First-principles data

compound & symmetry & system & experimental value & theory & remark & result \\
\hline
wurtzite aluminium nitride & - & at 2 GPa & AlN (F-43m): highest zone-centre phonon 646 cm⁻¹ (film, infrared spectroscopic ellipsometry) & PET-OMat-S (machine-learned potential) & without LO-TO splitting & highest Γ-point phonon frequency 712 cm⁻¹ \\
RuIrBe$_2$ & Fm$\bar{3}$m & - & - & GGA-PBEsol & - & ω$_{log}$ 16.7 meV; London penetration depth λ$_L$ in the clean limit 26 nm; coherence length ξ of the defect-free superconductor 147 nm; superconducting gap anisotropy on the Fermi surface 55 %; λ × mean-squared phonon energy 389 meV² \\